Computed values

We ran DFT-r2SCAN on Zn₂PAt (#122) and found that its CBM effective mass is 0.12 mₑ.
When ZnCr(BO₃)₂ (#148) is calculated with r2SCAN+U, the magnetic moment on the chromium atom is 1.82 Bohr magnetons.
We ran DFT-r2SCAN on Pb₂ZrTiO₆ (PZT 50/50) (#99) and found that its enthalpy of formation is -2.62 eV per atom.
When HfFe₄As₂ (#136) is calculated with DFT-r2SCAN, the maximum local magnetic moment is 2.59 Bohr magnetons, the μ_0M_s is 1.16 T, the absolute value of the spin polarization at EF is 58 % and the energy by which FM order is favored over the best competing order is 57 meV per magnetic atom.
When N_{S} in wurtz-kesterite Ag₂CdSnS₄ (Wyckoff position 2a (0.86, 0.18, 0.5)) is calculated with r2SCAN+rVV10 with HSE06 band edges, the number of unpaired electrons (q = 0) is 1 and the number of unpaired electrons (q = -1) is 0.00.
We ran r2SCAN with hybrid band edges on amorphous Al0.6Sc0.4O1.5 on GaN (remark: a learned potential made the glass; this method failed a lab check: barrier for electrons) and found that its conduction-band offset ΔEc (insulator minus the semiconductor) is 2.15 eV.
When NbRu₂Cu (#225) is calculated with DFT-PBEsol, the min. optical phonon freq. at Γ (imag. as negative) is 160.4 cm-1.
When Ba₂Cr₄GeSe₁₀ (#2) is calculated with r2SCAN+rVV10, the n-type DOS effective mass is 2.8 mₑ, the effective density of states in the conduction band at 300 K is 1.2e+20 per cm³, the energy of the next same-spin conduction band above the lowest conduction band is 0.01 eV, the effective hole mass is 0.98 mₑ, the hole density-of-states effective mass is 1.9 mₑ and the effective density of states at the valence band edge at 300 K is 6.7e+19 per cm³.
We ran r2SCAN+U+rVV10 on Co₃TeO₈ (#15) and found that its formation energy relative to the convex hull is 141 meV/atom, its D_calc is 5.67 g/cm^3 and its formation energy with SOC is -0.993 eV per atom.
When Ag vacancy in KAgHfTe2Se (P21/m) is calculated with DFT-HSE06, the acceptor ionization energy (0/-1) is 0.03 eV and the trap depth Ec − Et (0/-1) is 0.59 eV.
We ran DFT-r2SCAN on Mg3Au3Ga8 (Immm) and found that its plasma energy is 4.64 eV, its root-mean-square Fermi velocity is 8.58 ×10⁵ m/s, its ρ0λ product is 21.0 ×10⁻¹⁶ Ω m², its minimum plasma energy ħω_p is 4.00 eV, its maximum Drude plasma frequency is 5.55 eV and its ρ0λ along the best axis is 15.5 ×10⁻¹⁶ Ω m².
When Y₄Mg₃Co₂ (#10) is calculated with r2SCAN+rVV10, the G-modulus is 25 GPa and the elastic modulus (E) is 65 GPa.
We ran DFT-HSE06 on Sn₄GeTe₄Se (#160) and found that its theoretical smallest valence-to-conduction band separation at the same k-point is 0.45 eV and its theoretical Eg^SOC is 0.17 eV.
We ran DFT-HSE06 on Rb₃TlV₂Cl₉ (#12) and found that its theoretical band gap Eg is 0.59 eV.
When F_{O} in brannerite-type magnesium metavanadate (4i site at (0.35, 0, 0.89)) is calculated with r2SCAN with HSE06 band edges, the trap level Et − Ev (+1/0) is 2.64 eV and the donor ionization energy (+1/0) is 1.52 eV.
We ran DFT-r2SCAN on Sr2ZnOsO6 (I4/m) and found that its cell volume per atom is 12.3 Å3/atom.
We ran DFT-HSE06 on F on O's site next to La on Al's site in α-Al2O3 (R-3c) and found that its Eb for F_{O} (q = +1) + La_{Al} (q = +1) -> (F_{O}–La_{Al}) (q = +2) (energy released on pairing) is 0.14 eV, its Eb for F_{O} (q = +1) + La_{Al} (q = 0) -> (F_{O}–La_{Al}) (q = +1) (energy released on pairing) is 0.43 eV and its Eb for F_{O} (q = -1) + La_{Al} (q = 0) -> (F_{O}–La_{Al}) (q = -1) (energy released on pairing) is 1.56 eV.
When Ni₈N (#225) (uniaxial [001] strain of +1.5%) is calculated with rMS-RPBEl, the electronic density of states near the Fermi level (within about 0.2 eV) is 1.137 states/eV per atom, the spin polarization near the Fermi level is -45.36 % and the max. atomic spin moment ms is 0.774 Bohr magnetons.
When ordered Zr₀.₅Ti₀.₅Zn₃ (#187) is calculated with DFT-r2SCAN, the number of electrons in occupied 4d states per Zr atom is 4.1, the EF-referenced center of mass of the occupied Zr 4d partial DOS is -2.00 eV, the number of electrons in occupied 3d states per Ti atom is 3.4, the EF-referenced center of mass of the occupied Ti 3d partial DOS is -1.43 eV, the number of electrons in occupied 3d states per Zn atom is 9.9 and the EF-referenced center of mass of the occupied Zn 3d partial DOS is -7.50 eV.
We ran r2SCAN shifted to the HSE06 gap on K₃Zn₂PdF₉ (#164) and found that its refractive index at 589 nm (E ⊥ c) is 1.57 and its real part of the refractive index for E ∥ c at 589 nm is 1.55.
We ran DD-RSH-CAM on Co on Li's site in LiBeN (P21/c) and found that its trap level Et − Ev (+2/+1) is 0.23 eV, its trap depth Ec − Et (+2/+1) is 4.73 eV, its trap level Et − Ev (+1/0) is 3.87 eV, its donor ionization energy (+1/0) is 1.09 eV, its acceptor ionization energy (0/-1) is 4.96 eV and its trap depth Ec − Et (0/-1) is 0.00 eV.
We ran vdW-DF-cx on LiNbO3-type lithium tantalate and found that its cell volume per atom is 10.6 Å3/atom. Experiment gives LiTaO3 (R3c) a volume of 10.56 Å³/atom (diffraction).
When RbHgF4 (C2/c) is calculated with DFT-r2SCAN, the enthalpy of formation is -1.92 eV per atom.
When La8Au2Zn (C2/m) is calculated with DFT-r2SCAN, the absorption cross section per particle volume (C_abs/V) for a small sphere immersed in water, 400 to 700 nm is 17 μm²/μm³ and the absorption cross section per particle volume (C_abs/V) for a small sphere immersed in water, 700 to 1350 nm is 4.0 μm²/μm³.